Simulation summary

crystal, symmetry, case, functional, result, experiment
wurtzite GaAs, P63mc, -, DFT-r2SCAN, S_298.15 64.50 J/(mol K), "GaAs (F-43m): standard entropy = 64.1 J/(mol K) (298.15 K, adiabatic calorimetry)"
Y2Co15Al2, "R-3m, #166", -, DFT-r2SCAN, energy above the ground-state hull 44 meV per atom; cohesive energy 4.68 eV per atom; density of states at the Fermi level 0.67 per eV per atom; bare electronic specific heat coefficient γ 30.0 mJ/(mol K²); calculated density 7.58 g/cm^3, -
trigonal lanthanum scandium borate (LaSc3(BO3)4), -, -, DFT-r2SCAN, S_vib(50 K) 20 J/(mol K); S_vib(100 K) 72 J/(mol K); S_vib(200 K) 198 J/(mol K); S_vib(298 K) 312 J/(mol K); S_vib(600 K) 574 J/(mol K); S_vib(1000 K) 802 J/(mol K), -
CrCo3S4, "P-43m, #215", under biaxial strain of +1% in the (001) plane, PBEsol+DMFT, Sommerfeld coefficient γ 21.472 mJ/(mol K²), -
PrCuSi, "P63/mmc, #194", -, DFT-r2SCAN, energy above the ground-state hull 0.0 meV per atom; density of states at the Fermi level 0.44 per eV per atom; bare electronic specific heat coefficient γ 3.09 mJ/(mol K²); calculated density 6.20 g/cm^3, -
Sr3W2O9, C2/c, -, DFT-r2SCAN, C_V at 50 K 62 J/(mol K); C_V at 100 K 139 J/(mol K); C_V at 200 K 227 J/(mol K); C_V at 298 K 273 J/(mol K); C_V at 600 K 323 J/(mol K); C_V at 1000 K 339 J/(mol K), -
Mn4AuGeN2, "P-6m2, #187", -, DFT-r2SCAN, energy above the ground-state hull 61 meV per atom; cohesive energy 4.13 eV per atom; density of states at the Fermi level 0.32 per eV per atom; bare electronic specific heat coefficient γ 5.92 mJ/(mol K²); calculated density 8.50 g/cm^3; formation energy E_f calculated with spin–orbit coupling (SOC) -0.404 eV per atom, -
Ti8CoPd3, "P4/mmm, #123", under biaxial strain of +2% in the (110) plane, PBEsol+DMFT, Sommerfeld coefficient γ 28.81 mJ/(mol K²), -